## AgAlO$_{2}$ in I-42d
DFT-r2SCAN results
volume: 12.7 Å³/atom
experiment: AgAlO2 (P63/mmc): volume 11.09 Å³/atom (diffraction)

## In3Ga4Ge2 in P-62m
DFT-r2SCAN results
energy of formation: 0.13 eV/atom

## SrAg$_{6}$Al$_{2}$ in P4/mmm
DFT-r2SCAN results
interband ε2 (0.5 eV): 84
interband ε2 (0.75 eV): 80
interband ε2 (1 eV): 38
interband ε2 (1.25 eV): 22
interband ε2 (1.5 eV): 19
interband ε2 (2 eV): 10

## La7Ti8VSb8O48 in P312, (10-11) surface
DFT-r2SCAN results
remark: may be polar
surface energy: 0.92 J/m2

## Sc$_{2}$Pt$_{2}$In$_{3}$Ga in Cm
DFT-r2SCAN results
elastic constant (C44): 72.3 GPa
elastic constant (C55): 53.7 GPa
elastic constant (C66): 34.6 GPa
elastic constant (C15): -3.5 GPa
elastic constant (C25): 1.0 GPa
elastic constant (C35): 2.0 GPa

## Cs$_{2}$AmCl$_{8}$ in C2/m
r²SCAN+rVV10 shifted to the HSE06 gap results
refractive index at long wavelengths: 1.81
electronic permittivity: 3.27
refractive index at 589 nm: 1.99
birefringence at long wavelengths: 0.184
birefringence at 589 nm: 0.384
onset of direct absorption at 1 per μm: 2.14 eV

## DyTm$_{5}$N$_{6}$ in C2/m
DFT-r2SCAN results
hole mass (at 3° from [10−1]): 0.47 m_e
hole mass (across that direction): 0.48 m_e

## ScPd$_{2}$In$_{4}$ in P4/mmm
DFT-r2SCAN results
resistivity times mean free path along worst axis: 21.5 ×10⁻¹⁶ Ω m²

## 3C-SiC
optB88-vdW results
elastic constant C33: 386 GPa
elastic constant C44: 243 GPa
elastic constant C66: 243 GPa
experiment: C44 256 GPa (zinc blende (3C, beta), quoted earlier experiment)

## Sc$_{2}$Ru$_{3}$Ga in R-3m
DFT-r2SCAN results
log moment slope with log volume: 2.08
hydrostatic bulk modulus: 165 GPa

## Cu$_{2}$MgSnTe$_{4}$ in I-42m, for T = 300 K
r²SCAN+rVV10 results
lattice thermal conductivity: 5.9 W/(m K)
isotopically pure lattice thermal conductivity: 6.0 W/(m K)
lattice thermal conductivity in 100 nm grains: 2.9 W/(m K)
lattice thermal diffusivity: 4.4 mm²/s
isochoric heat capacity: 1.35 MJ/(m³ K)
heat capacity weighted anharmonic linewidth percent of frequency: 1.5

## TiWS$_{2}$Te$_{2}$ in P-6m2, uniaxial ε_[11-20] = +2%, ε$_{⊥}$ = 0
DFT-HSE06 results
largest spin moment on one atom: 0.088 μB